r²SCAN+D3(BJ) gives RbN3 (P4/mmm) ((100)-plane biaxial strain: +1.5%) a strain energy of 1.186 meV atom⁻¹ and a mean in-plane normal stress in the tension-positive convention of 0.910 GPa. r²SCAN linear response gives Co2O(PO4) (C2/c) (transition: Néel) a Weiss temperature from linear-response exchange parameters of -226 K, a width of the magnon spectrum calculated by linear response of 169 meV and a linear-response magnon speed of 33.3 km/s. r²SCAN+rVV10 gives alpha-HC(NH2)2SnI3 (Amm2) a ρ_calc of 3.66 g/cm^3, an E_hull (compound itself excluded from the hull) of 64 meV atom⁻¹ and a cohesive energy of 3.43 eV atom⁻¹. r²SCAN+rVV10 predicts that AgI (Fm-3m) has a ρ_calc of 6.98 g/cm^3, an E_hull (compound itself excluded from the hull) of 13 meV atom⁻¹ and a cohesive energy of 2.57 eV atom⁻¹. Measurements on AgI (iodargyrite, P63mc) find a density of 5.69 g/cm³. Measurements on AgI (phase not stated) find a cohesive energy of 2.348 eV per atom. HSE06 gives TlTaBr5Cl3 (P-1) a computed band-gap energy of 2.65 eV. r²SCAN+rVV10 predicts that PbMg(CO3)2 (R-3) has a K0 of 95 GPa. r²SCAN gives the (112) surface of ZrIr4AuAl2 (P4/mmm) a surface energy of 2.16 J m-2. rigid-ion Morse (force field) predicts that MgZnO2 (P4/mmm) ((001)-plane biaxial strain: +2.4%) has a volume of 9.6 Å3/atom. r²SCAN+rVV10 predicts that cubic CsCaCl3 has a total (electronic + ionic) dielectric constant of 8.3. r²SCAN predicts that SmCuO3 (Pnma) (remark: 4f moments left out) has a maximum atomic magnetic moment μ_max of 0.75 μ_B, a μ_0M_s of 0.00 T and an energy advantage of parallel spin alignment over the best alternative arrangement of -125 meV per magnetic atom. PBE gives gamma-MoC a ρλ perpendicular to the c-axis of 15.54 10⁻¹⁶ Ω m² and a (ρλ)_c of 19.12 10⁻¹⁶ Ω m². PBE gives KNaPd4O6 (R3m) (remark: doubtful: the gap is so narrow that the bands may be inverted) a directional harmonic mean hole mass ⟨1/mh*⟩⁻¹ of 1.102 m0. r²SCAN gives NaLiTa2O6 (Pmn21) a net magnetic moment μ of 0.00 μ_B/atom. r²SCAN+rVV10 gives CsRbTe (F-43m) a volume of 54.6 Å3/atom. PET-MAD-S 1.6+D3(BJ) (machine-learned potential) predicts that zinc-blende InP (F-43m) (at 6 GPa) has a volume of 23.5 Å3/atom. Experimentally, InP (F-43m) at ambient pressure has a volume of 25.27 Å³/atom (diffraction). r²SCAN+U fit to orders, Monte Carlo predicts that Mn2OF3 (Cmcm) (transition: Curie) has a Curie temperature from energy mapping of 155 K.